DFT results

Q: What does DFT (r2SCAN) give for Li5Fe3Zr2Ti2O15 (space group C2/c, #15)?
A: The maximum local magnetic moment is 3.58 μB, the net magnetization is 0.00 T and the FM stabilisation energy against the most favourable competing order is -355 meV per magnetic atom.

Q: What does r²SCAN with HSE06 band edges give for the point defect V_Mg in SrMg3TiN4 (space group I4_1/a, #88) (16f site at (0.02, 0.41, 0.56), most favorable growth conditions for the defect)?
A: The formation energy (EF = Eg/2) is 3.24 eV.

Task: estimate the hybrid DFT (HSE06) result for chalcopyrite lithium indium ditelluride (space group I-42d, #122).
Answer: computed band gap 2.31 eV
Measurements on it find a band gap of 1.46 eV (chalcopyrite).

Q: What does LDA (VWN) give for CaIn2O4 (space group Fd-3m)?
A: The computed Eg^dir is 2.005 eV.
Experimentally, CaIn2O4 (Pnma) has a band gap of 3.2 eV (powder, approximate, RuO2-loaded photocatalyst).

Q: What does DFT (r2SCAN) give for HfPtZn2 (space group Cmcm, #63)?
A: The mean Bader effective charge QB of Hf is 1.72 e, the mean Bader effective charge QB of Pt is -1.67 e and the mean Bader effective charge QB of Zn is -0.02 e.

Task: estimate the r²SCAN+rVV10 with HSE06 band edges result for hexagonal GaS (0001) covered by tetragonal TbVO4 (100) (remark: 4f levels left out).
Answer: band offset VBM(TbVO4) − VBM(GaS) -2.37 eV and band offset CBM(TbVO4) − CBM(GaS) -0.193 eV

Task: estimate the hybrid DFT (HSE06) result for ordered Sr0.75Ca0.25HBr (space group P4mm, #99).
Answer: computed direct gap Eg^dir 4.82 eV and computed energy gap including spin-orbit interaction 4.79 eV

Task: estimate the DFT (LDA) result for Ti5Ru (space group Cmmm, #65).
Answer: near-Fermi-level density of states (DOS, window half-width ≈ 0.2 eV) 1.299 states/eV per atom

Q: What does DFT (r2SCAN) give for Bi2W3O10(TeO3)2 (space group C2/c)?
A: The strongest infrared line wavenumber is 691 1/cm, the intensity of the strongest IR band is 2459 km/mol, the total integrated IR intensity is 33268 km/mol and the highest polar longitudinal optical phonon frequency is 968 1/cm.

Task: estimate the r²SCAN+D3(BJ) result for a sheet of Pd2GeO6 (space group C2/m) (3 layers).
Answer: energy of cleavage 0.42 J m-2

Task: estimate the hybrid DFT (HSE06) result for La4SnSe2S (space group Imma, #74).
Answer: computed band gap 0.00 eV

Q: What does DFT (PBEsol) give for Pt2CoPdNi4Si4 (space group I4mm)?
A: The cell volume per atom is 12.1 Å^3/atom.

Q: What does HSE06+BSE give for magnesium carbodiimide (space group R-3m, #166) (uniaxial strain ∥ [11-20]: -1%)?
A: The ground-state direct-exciton binding energy is 1.551 eV and the index of refraction at 589 nm (excitons included) is 1.927.

Q: What does r²SCAN+rVV10 give for RbPbTmBr6 (space group P312, #149)?
A: The density of states effective mass for electrons is 2.3 m_0, the effective density of states in the conduction band at 300 K is 8.9e+19 cm⁻³, the energy difference between the first and second conduction bands is 0.09 eV, the hole mass is 6.5 m_0, the hole density-of-states effective mass is 6.8 m_0 and the hole effective density of states (Nv) at 300 K is 4.4e+20 cm⁻³.

Q: What does r²SCAN+rVV10 give for C16H11OCl (space group P1, #1)?
A: The cell volume per atom is 9.8 Å^3/atom.
Experiment gives it a volume of 10.22 Å³/atom (100 K, diffraction).

Q: What does DFT (r2SCAN) give for RhSbO4 (space group I4_1md, #109)?
A: The O 2p PDOS per atom integrated over occupied states is 5.0 and the occupied O 2p band center relative to the valence band maximum is -4.90 eV.

Q: What does DFT (r2SCAN) give for RhRuTaO6 (space group P4_2nm, #102)?
A: The O 2p PDOS per atom integrated over occupied states is 4.9 and the occupied O 2p band center relative to the valence band maximum is -4.61 eV.

Q: What does DFT (PBEsol) give for the (11-20) surface plane of ordered Mg0.2Zn0.8S0.8Te0.2 (space group R3m, #160) (3.9-Å-thick slab)?
A: The computed Eg^dir is 2.864 eV.

Task: estimate the PET-OMat-S (machine-learned potential) result for carborundum (space group P3m1, #156).
Answer: heat of formation -0.26 eV atom⁻¹
Measurements on SiC (cubic, beta, F-43m) find a formation enthalpy of -65.3 kJ/mol (298.15 K).

Q: What does revPBE give for europium hexaboride (space group Pm-3m, #221)?
A: The spin magnetic moment μS on the europium atom is 6.68 μB.

Q: What does DFT (r2SCAN) give for Ra2BiCmO6 (space group C2/m)?
A: The maximum spin moment within an atomic sphere is 6.25 μB.

Task: estimate the r²SCAN+rVV10 result for RbCu2I2Br (space group P2_1/m, #11).
Answer: absolute value of eQV_zz/h at the copper nucleus 8.76 MHz, frequency of the uppermost Cu NQR line 4.46 MHz, Vzz at the Br nucleus -15.3 ×10²¹ V/m², EFG asymmetry parameter η at the Br site 0.75, absolute value of eQV_zz/h at the bromine nucleus 114 MHz and frequency of the uppermost Br NQR line 62.2 MHz

Q: What does hybrid DFT (HSE06) give for the (100) surface plane of yttrium sulfate hydroxide (space group P2_1/c, #14) (top layer OH, then O and O, from the bulk band edges)?
A: The surface electron affinity χ is 1.19 eV.

Task: estimate the GFN1-xTB (tight binding) result for Al5P2As2Sb (space group R3m).
Answer: cell volume per atom 22.1 Å^3/atom

Task: estimate the r²SCAN shifted to the HSE06 gap result for NaCaScF6 (space group P4_2nm, #102).
Answer: threshold energy for direct absorption of 1 per micrometer 9.46 eV, computed blueshift of the absorption onset from the bandgap 0.21 eV, threshold energy for direct absorption of 10 per micrometer 9.64 eV, coefficient of direct absorption for 589 nm light 0.00 per μm and theoretical maximum power conversion efficiency of a 0.5 μm thick solar cell from direct absorption 0.0 %

Task: estimate the r²SCAN+rVV10 result for orthorhombic Cu3Al (100) on monoclinic ZrS3 (001) (remark: this method failed a lab check: work of separation).
Answer: work of separation per unit area 0.79 J m-2

Task: estimate the hybrid DFT (HSE06) result for Ba2AgSb3 (space group Fmmm, #69).
Answer: computed band gap 0.00 eV

Task: estimate the DFT (r2SCAN) result for ZrNb4Mo (space group C2/m).
Answer: imaginary part of the interband dielectric function at 3 eV 19 and imaginary part of the interband dielectric function at 5 eV 16

Task: estimate the DFT (r2SCAN) result for NaDyPd6O8 (space group Pm-3).
Answer: bulk/shear modulus ratio 3.47, longitudinal sound velocity 5.49 km s⁻¹, transverse speed of sound 2.50 km s⁻¹, average acoustic velocity 2.82 km s⁻¹, Debye temperature 368 K and κL,min 1.1 W m⁻¹ K⁻¹

Q: What does r²SCAN+rVV10 give for C6H11N7O4 (space group P-1, #2)?
A: The C45 is -2.4 GPa, the C46 is -0.4 GPa and the C56 is -1.1 GPa.

Q: What does r²SCAN+rVV10 give for Ba2SeICl (space group P3m1)?
A: The first-neighbor distance r(Ba–Se) is 3.07 angstrom, the first-neighbor distance r(Ba–Cl) is 3.10 angstrom and the first-neighbor distance r(Ba–I) is 3.65 angstrom.

Task: estimate the DFT (r2SCAN) result for manganese tetraboride (space group Pnnm, #58).
Answer: average linear TEC at T = 1300 K 8.7 ppm/K